HgBeTe2 (space group I-42d) was studied in HSE06+D3, where its theoretical band-gap energy equals 1.89 eV.

Within GW (G0W0@r²SCAN), Ga₂MnO₄ (space group Fd3̄m) is found to have a theoretical band-gap energy of 3.47 eV.

Within HSE, C₁₇H₁₄N₂O (space group P1̄) is found to have a theoretical band-gap energy of 4.10 eV.

Within GW (G0W0@HSE06), BePo (space group F-43m) (start: HSE06) is found to have a theoretical band-gap energy of 2.57 eV.

Within optB88-vdW, Ru2Ge3 (space group P-4c2) (+3% biaxial strain in the (001) plane) is found to have a theoretical band-gap energy of 0.17 eV. Experimentally, unstrained Ru2Ge3 (tetragonal high-temperature phase, P-4c2) has a band gap of 0.34 eV (high-temperature phase, gap derived from resistivity, resistivity vs temperature).

delafossite GaAgO₂ (space group R3̄m) (+2.25% shear strain between [1-100] and [11-20]) was studied in rMS-RPBEl, where its theoretical band-gap energy equals 0.59 eV. In the lab, unstrained GaAgO2 (α, delafossite, R-3m) shows a band gap of 2.38 eV.

Within r²SCAN+rVV10, monoclinic NiMnLa₂O₆ is found to have a theoretical band-gap energy of 1.61 eV. In the lab, it shows a band gap of 1.42 eV (monoclinic B-site ordered double perovskite, ceramic, UV-visible absorption).

Within HSE, AuScCa₂S₆ (space group Fm3̄m) (on the lattice of Ba2ScAuS6) is found to have a theoretical band-gap energy of 0.00 eV.

Within HSE, HgMgNaSb (space group F4̄3m) is found to have a theoretical band-gap energy of 0.51 eV.

Within HSE, C₆H₁₂O₁₂·2H₂O (space group P1̄) is found to have a theoretical band-gap energy of 6.85 eV.

SnNi₆Sr₂ (space group C2/m) (+1% uniaxial strain along [100], other dimensions held) was studied in HSE, where its theoretical band-gap energy equals 0.00 eV.

AgCs₂Cl₇ (space group I4/mmm) (+2.4% uniaxial strain along [001], other dimensions held) was studied in DFT-LDA, where its theoretical band-gap energy equals 0.66 eV.

Na₆O₂ClBr (space group Cmmm) was studied in r²SCAN, where its theoretical band-gap energy equals 2.64 eV.

Within r²SCAN0, NaCdAsO4 (space group I-4) is found to have a theoretical band-gap energy of 5.20 eV.

Within GAM, BaCuAs (space group Cmcm) is found to have a theoretical band-gap energy of 0.00 eV.

Within HSE, Li8N2Te (space group I41md) is found to have a theoretical band-gap energy of 3.39 eV.

Within HSE, Pd₈Mn (space group I4/mmm) (-1.5% biaxial strain in the (110) plane, other dimensions held) is found to have a theoretical band-gap energy of 0.00 eV.

Pd6Au2Ag (space group C2/m) was studied in HSE12s, where its theoretical band-gap energy equals 0.00 eV.

Within HSE, TlK₃F₄ (space group Amm2) is found to have a theoretical band-gap energy of 4.68 eV.

proustite Ag₃AsS₃ was studied in HSE, where its theoretical band-gap energy equals 1.90 eV. In experiments on Ag3AsS3 (R3c), the band gap is 1.85 eV (proustite, powder, diffuse reflectance spectroscopy).

Within HSE, Fe₈Ti₄GeSi₃ (space group R3̄m) is found to have a theoretical band-gap energy of 1.90 eV.

Within r²SCAN+rVV10, CsAuSe2S (space group C2/c) is found to have a theoretical band-gap energy of 1.52 eV.

YCsSe₂ (space group P3̄m1) was studied in r²SCAN, where its theoretical band-gap energy equals 2.36 eV.

Within GW (G0W0@r²SCAN), hexagonal CoO is found to have a theoretical band-gap energy of 1.05 eV.

Within r²SCAN+rVV10, Cu₂NiGeP₄ (space group I4/mmm) is found to have a theoretical band-gap energy of 0.00 eV.

Within HSE, Ca₂B₂O₅ (space group P2₁/c) is found to have a theoretical band-gap energy of 6.61 eV.

Within r²SCAN, Cd₃MgSeTe₃ (space group P3m1) (-3.6% biaxial strain in the (0001) plane, other dimensions held) is found to have a theoretical band-gap energy of 1.06 eV.

Within HSE, VMg₂Sb₃ (space group Cmc2₁) (on the lattice of Mg2PSb3) is found to have a theoretical band-gap energy of 0.00 eV.

Within GW (G0W0@r²SCAN), SiNF (space group Pmn2₁) is found to have a theoretical band-gap energy of 8.46 eV.

Within r²SCAN, Hf₃AgK₃S₈ (space group R3̄m) is found to have a theoretical band-gap energy of 0.39 eV.

Within HSE06+D3(BJ), Mo3S3Se2Te (space group Cm) (+0.75% biaxial strain in the (001) plane) is found to have a theoretical band-gap energy of 1.07 eV.

Within HSE, CaSi₂₃ (space group Pm3̄n) is found to have a theoretical band-gap energy of 0.00 eV.